According to lab measurements, Dy2Ti2O7 (cubic pyrochlore, Fd-3m, 88 atoms per cell, powder X-ray diffraction) has a volume of the conventional unit cell of 1030 Å³.
According to lab measurements, PtMnSb (half-Heusler, F-43m, Z = 4) has a volume of the conventional unit cell of 240 Å³.
In the laboratory, Fe3Si (Fm-3m, 16 atoms per cell, diffraction) shows a volume of the conventional unit cell of 182 Å³.
In the laboratory, ThO2 (fcc, Fm-3m, Z = 4) shows a volume of the conventional unit cell of 175 Å³.
In the laboratory, SrCu9Si4 (I4/mcm, 56 atoms per cell, diffraction) shows a volume of the conventional unit cell of 772 Å³.
In the laboratory, TaCoSn (F-43m, Z = 4) shows a volume of the conventional unit cell of 210 Å³.
In the laboratory, LiBeP (P4/nmm, Z = 2, diffraction) shows a volume of the conventional unit cell of 79 Å³.
According to lab measurements, BaEr2S4 (Pnma, 28 atoms per cell, 100 K, diffraction) has a volume of the conventional unit cell of 697 Å³.
According to lab measurements, Er3Al3NiGe2 (P-62m, 9 atoms per cell, 295 K, diffraction) has a volume of the conventional unit cell of 168 Å³.
According to lab measurements, ZnS (wurtzite, P63mc, Z = 2, artificial material, X-ray diffraction) has a volume of the conventional unit cell of 78 Å³.
In the laboratory, SrWO4 (scheelite, I41/a, Z = 4, 303 K, X-ray powder diffraction) shows a volume of the conventional unit cell of 351 Å³.
In the laboratory, AlTl2F5 (Cmcm, 32 atoms per cell, diffraction) shows a volume of the conventional unit cell of 618 Å³.
In the laboratory, RbAsO2 (Pbcm, Z = 4, diffraction) shows a volume of the conventional unit cell of 306 Å³.
In the laboratory, C6H12ON4S (P-1, Z = 2, 100 K, diffraction) shows a volume of the conventional unit cell of 446 Å³.
In the laboratory, SrMnSb2 (orthorhombic Pnma, Pnma, 16 atoms per cell, diffraction) shows a volume of the conventional unit cell of 447 Å³.
In the laboratory, WOCl4 (tetragonal, I4, 12 atoms per cell, X-ray powder diffraction) shows a volume of the conventional unit cell of 286 Å³.
In the laboratory, RbBe2P3O10 (C2/c, Z = 4, diffraction) shows a volume of the conventional unit cell of 839 Å³.
In the laboratory, Na2H20CO13 (Cc, 144 atoms per cell, diffraction) shows a volume of the conventional unit cell of 1270 Å³.
According to lab measurements, KNbO3 (Amm2, Z = 2, diffraction) has a volume of the conventional unit cell of 129 Å³.
In the laboratory, Li2WO4 (R-3, hexagonal axes, Z = 18, powder X-ray diffraction) shows a volume of the conventional unit cell of 1720 Å³.
In the laboratory, KHgAs (P63/mmc, Z = 2, diffraction) shows a volume of the conventional unit cell of 175 Å³.
In the laboratory, Al8Cr5 (R3m, hexagonal axes, Z = 6, diffraction) shows a volume of the conventional unit cell of 1110 Å³.
In the laboratory, Cs3Cu5O4 (P21/c, 48 atoms per cell, diffraction) shows a volume of the conventional unit cell of 1110 Å³.
In the laboratory, SbSBr (Pnma, Z = 4, diffraction) shows a volume of the conventional unit cell of 314 Å³.